crystal & symmetry & case & functional & remark & result & experiment \\
\hline
Gd2S3-type Sc2O3 & Pnma & spin polarization neglected & r2SCAN & - & modulus of rigidity (G) 76 GPa; tensile modulus 200 GPa & Sc2O3 (Ia-3): Young's modulus 221 GPa; Sc2O3 (cubic, Ia-3): shear modulus 90 GPa (293 K) \\
Y6Zn3AlGa2 & Immm & ε = +3.6% along [001], all other strain components zero & vdW-DF-cx & - & DOS near EF (about ±0.4 eV) 0.657 states/eV per atom & - \\
Zr2Fe3Ru & P63/mmc & - & r2SCAN & - & stiffness matrix element C11 243 GPa; stiffness matrix element C12 115 GPa; stiffness matrix element C13 96.8 GPa; stiffness matrix element C33 286 GPa; stiffness matrix element C44 68.1 GPa & - \\
CsKSbH & P3m1 & - & BEEF-vdW & - & lowest zone-center optical phonon frequency (negative if imaginary) 24.95 cm⁻¹ & - \\
GaAs & - & (110) slab & r²SCAN+rVV10 & - & γ_surf 0.86 J m-2 & surface energy 0.76 J/m² ((110) face, fracture surface energy) \\
Mo(110) deposited on ZrO2(110) (polar orthorhombic hafnia structure) & - & - & r²SCAN+rVV10 & - & interfacial separation 1.66 angstrom & - \\
Na2Tm2B2TeO10 & P21/c & - & r2SCAN & - & modulus of rigidity (G) 52.1 GPa; tensile modulus 136 GPa; Poisson's ratio (μ) 0.30; ρ 5.79 g/cm^3; bulk modulus of elasticity 114 GPa; universal anisotropic index 0.54 & - \\
Cs2Se3 & Cmc21 & - & r²SCAN+rVV10 & - & enthalpy of formation -1.01 eV per atom & - \\
In3Ga3N4Sb2 & P3m1 & - & r2SCAN & without LO-TO splitting & top zone-centre optical mode 681 cm⁻¹ & - \\
MoGeSi & P4/nmm & - & r2SCAN & - & ρ 7.26 g/cm^3; energy above the convex hull of competing phases -6 meV per atom; energy of cohesion 5.04 eV per atom; D(EF) 0.12 per eV per atom & - \\
HfAs2S2 & R-3m & - & r²SCAN+rVV10 & - & modulus of rigidity (G) 21 GPa; tensile modulus 52 GPa & - \\
KFe2VCl8 & P-1 & - & r²SCAN+U+rVV10 shifted to the HSE06 gap & - & static refractive index n(0) 1.84; optical dielectric constant 3.37; index of refraction at 589 nm 1.88; optical anisotropy Δn in the long-wavelength limit 0.064; Δn(589 nm) 0.102; direct absorption onset at α = 1 μm⁻¹ 1.93 eV & - \\